First-principles data

compound, space group, case, theory, remark, result, lab value
Ta2WN3, Amm2, -, DFT-PBEsol, -, polycrystalline longitudinal elastic wave velocity v_l 6.532 km s⁻¹; transverse sound velocity v_t of the polycrystalline aggregate 3.728 km s⁻¹; Debye temperature from elastic constants 564.7 K, -
Na2YBiTe2Se2, P2/m, -, DFT-PBEsol, -, "orientationally averaged electronic relative permittivity ε_r,∞ 8.969; long-wavelength refractive index n_∞ averaged over polarisation directions 2.995", -
CeSm2ErN4, P2/m, -, DFT-HSE06, 4f levels left out, calculated band gap 0.00 eV, -
Sr3SiO, Pnma, +2.25% shear strain between [100] and [010], DFT-r2SCAN, -, ΔE vs. the undeformed cell 1.571 meV/atom; τ 0.859 GPa, -
CaMg3Bi2N6, P1, -, DFT-HSE06, -, calculated smallest valence-to-conduction band gap at the same k-point 1.642 eV, -
La(SO4)Cl(11-2), P2_1/c, O termination above O, DFT-r2SCAN, -, E − E_VBM of occupied surface states 0.28 eV; lowest empty surface level below the bottom of the conduction band 0.17 eV; direction-averaged surface stress (tensile positive) 1.1 N/m, -
Gd2S3-type Y2O3, Pnma, "(102) surface, ending in Y over O, O, Y and 2 O", DFT-r2SCAN, -, outward shift δz of outer Y atoms with respect to mid-slab -0.33 Å, -
Mg15Zn, P-6m2, -, DFT-r2SCAN, -, elastic constant C11 73.6 GPa; elastic constant C12 28.8 GPa; elastic constant C13 20.0 GPa; elastic constant C33 83.2 GPa; elastic constant C44 21.7 GPa, -
antifluorite K2Te, -, -, r2SCAN+rVV10 and r2SCAN, -, strongest IR peak position 112 cm⁻¹; IR intensity of the most intense mode 215 km/mol; total IR intensity 215 km/mol; highest polar longitudinal optical phonon frequency 144 cm⁻¹, -
Ag2Ir5, I4/mmm, -, DFT (LDA), doubtful: it includes the strain energy of another functional's geometry, formation energy from the elements 0.14 eV atom⁻¹, -
CdS, P3m1, on the lattice of HgS, GW (G0W0 from r2SCAN), -, calculated band gap 2.08 eV, unstrained CdS (P63mc): band gap 2.42 eV
K2GeCl4F2, C2/m, -, DFT-r2SCAN, -, DOS effective mass m_d* of the conduction band 0.82 m_0; effective density of states at the conduction band edge at room temperature 1.9e+19 cm^-3; CB1–CB2 separation 3.11 eV; effective mass of a hole (m*_h) 1.7 m_0; hole DOS mass m_dh 2.7 m_0; effective density of states at the valence band edge at room temperature 1.1e+20 cm^-3, -
NbCo2Ni, R-3m, -, DFT-r2SCAN, -, mass density 9.41 g/cm^3, -
Ni5Ag, Cmmm, -, DFT-PBEsol, -, formation energy from the elements 0.16 eV atom⁻¹, -
SrTiO3, P6_3/mmc, -, DFT-r2SCAN, has imaginary modes, softest phonon mode frequency (negative if unstable) -93 cm⁻¹; high-frequency edge of the phonon DOS 869 cm⁻¹, -
ZnFe5O8, I-4m2, -, r2SCAN+U, -, bulk modulus 181 GPa, -
Nb5VMo2, C2, -3% uniaxial strain along [100], PET-OMat-S (machine-learned potential), -, volume 17.0 Å³ per atom, -
KLiS(10-11), P6_3/mmc, -, DFT-r2SCAN, may be polar, E_surf 0.65 J m⁻², -
Cs2Mg2S3, C2/m, -, r2SCAN+rVV10, -, shortest Mg–S bond length 2.36 Å; shortest Cs–S bond length 3.37 Å, -
CaAl2Si2-type BaCd2As2, -, -, r2SCAN+rVV10, -, elastic shear modulus 30.4 GPa; Young's modulus of elasticity 76.5 GPa; lateral contraction ratio ν 0.26; mass density 6.25 g/cm^3; bulk modulus under hydrostatic loading 52.8 GPa; elastic anisotropy index Aᵁ 0.22, -
CuCdAlS3, Cm, -, DFT-r2SCAN, -, maximum e_33 over all directions 0.39 C m⁻²; largest longitudinal piezoelectric modulus d 5.0 pC/N; maximum shear piezoelectric coefficient d 7.7 pC/N; magnitude of d_h 0.6 pC/N; maximum longitudinal g coefficient 63.8 mV m/N; square of the maximum thickness-mode electromechanical coupling factor 1.5 %, -
tetragonal BaTiO3, P4mm, substitutional W on the Ba site (WBa), DD-RSH-CAM, "By its imaginary polar vibration the perfect crystal would distort at 0 K, and these numbers are for the undistorted form", mean phonon energy ħω for hole capture at q = +3 77 meV; emission bandwidth at room temperature for hole capture by a center of charge +3 0.74 eV, -
HfTa2, P63/mmc, -, DFT-r2SCAN, -, resistivity at room temperature with current parallel to a 120 μΩ-cm; ρ (I ∥ c) at room temperature 160 μΩ-cm, -
CsHoGeSe3, P21/m, -, DFT-HSE06, 4f levels left out, calculated band gap 1.53 eV, -